Calculated properties

TlMnAs (space group P4/mmm, #123) was studied in r2SCAN, where its density equals 7.81 g/cm³, its energy above competing phases equals 40 meV/atom, its cohesive energy equals 3.00 eV/atom and its states at Fermi level equals 0.31 per eV per atom.

zinc blende Si0.5Ge0.5 (space group F-43m, #216) was studied in GFN1-xTB (tight binding), where its mean electron effective mass equals 0.30 m_e.

B1 LaSb (biaxially strained by +1.5% in the (001) plane) was studied in PBEsol, where its lowest optical phonon at the zone centre (negative if imaginary) equals 118.2 cm⁻¹.

chalcopyrite MgSiAs2 (space group I-42d) was studied in an optimally tuned hybrid with spin-orbit coupling, where its calculated band gap equals 1.97 eV. Experiment gives it an optical gap of 1.83 eV (at an unstated temperature).

Within PBE, BaMnSb2 (space group P4/nmm) is found to have a density of 5.93 g/cm³, an energy above competing phases of 17 meV/atom, a cohesive energy of 3.34 eV/atom and a states at Fermi level of 0.11 per eV per atom.

A sheet of WS2 (two layers, turned 180°, S over W) was studied in SevenNet-l3i5+D3(BJ) (machine-learned potential), where its binding energy of the two layers equals 0.531 J/m².

Within r2SCAN, NaLuF4 (space group P3) is found to have a bulk modulus of 92 GPa.

Within r2SCAN, RuZrGe (space group P-62m, #189) is found to have a calculated band gap of 0.00 eV.

Within r²SCAN+U, Fe2Co2Cs3O8 (space group C2, #5) is found to have a largest atomic moment of 3.55 μB, a magnetisation of 0.04 T and a lead of parallel spins over the best other order of -468 meV per magnetic atom.

Within PBEsol, TiN (space group P63/mmc, #194) is found to have a volume of 9.4 Å³/atom. Experimentally, TiN (Fm-3m) has a volume of 9.51 Å³/atom (diffraction).

Within vdW-DF3-opt2, MgPb3Te2I4 (space group P-3m1, #164) is found to have a net magnetic moment of 0.00 μB/atom.

Within r²SCAN+rVV10, Pt3K2Se4 (space group Fmmm, #69) is found to have a formation energy of -0.73 eV/atom.

W (space group Im-3m) (-2% biaxial strain in the (111) plane) was studied in PBEsol, where its resistivity times mean free path, ρλ (in the basal plane) equals 7.458 10⁻¹⁶ Ω m², its resistivity times mean free path, ρλ (along c) equals 7.489 10⁻¹⁶ Ω m², its energy relative to the unstrained cell equals 22.00 meV/atom and its mean in-plane stress, positive in tension equals -11.46 GPa.

Within r²SCAN+rVV10, SnCdNa2 (space group P63/mmc, #194) is found to have a density of 4.31 g/cm³, an energy above competing phases of -52 meV/atom, a cohesive energy of 2.03 eV/atom and a states at Fermi level of 0.07 per eV per atom.

Within r²SCAN+rVV10, AgBrF5 (space group P4/m, #83) is found to have a volume of 18.4 Å³/atom.

KSbSe2 (space group R-3m) was studied in r²SCAN+rVV10, where its hole mass in the heaviest direction equals 13.17 mₑ, its holes' distance to the next band at their edge equals 1.25 eV, its electrons' least distance to the next band, among the states near their edge equals 1.16 eV, its holes' least distance to the next band, among the states near their edge equals 0.90 eV and its greatest mass of either carrier in any direction equals 13.17 mₑ.

O3-CoLiO2 was studied in r²SCAN+U, where its formation energy equals -1.70 eV/atom. Measurements on it find a formation enthalpy of -678.1 kJ/mol (powder, 298 K, high-temperature oxide melt drop solution calorimetry).

ferruccite (NaBF4) was studied in DD-r²SCANH, where its calculated band gap equals 15.48 eV.

zinc blende BP (biaxially strained by +2.4% in the (001) plane) was studied in GFN1-xTB (tight binding), where its mean electron effective mass equals 0.55 m_e. When unstrained BP (zincblende, F-43m) is measured, the electron mass is 0.67 m_e (300 K).

RbCeAuSe3 (space group Cmcm) was studied in HSE06, where its calculated least direct gap equals 1.58 eV.

defect chalcopyrite Ga2ZnTe4 (lattice fixed to that of CdGa2Te4) was studied in PBEsol, where its mean distance to the nearest neighbour equals 2.661 Å and its mean distance from the Zn site to its 4 nearest neighbours equals 2.680 Å.

Within PBEsol on HSE06 bands+SOC, Sc2InN3 (space group Immm) is found to have an electron mobility at 300 K (mean over directions) of 339.6 cm²/(V s) and a hole mobility at 300 K (mean over directions) of 180.8 cm²/(V s).

Within r2SCAN, ordered Ge0.25Si0.75 (space group P3m1, #156) (biaxially strained by +1.6% in the (0001) plane) is found to have a hole mass (harmonic mean over directions) of 0.202 m_e, an energy relative to the unstrained cell of 7.222 meV/atom and a mean in-plane stress, positive in tension of 3.514 GPa.

spinel CdY2S4 (space group Fd-3m, #227) (biaxially strained by -0.5% in the (001) plane) was studied in LDA, where its calculated smallest direct gap equals 0.766 eV.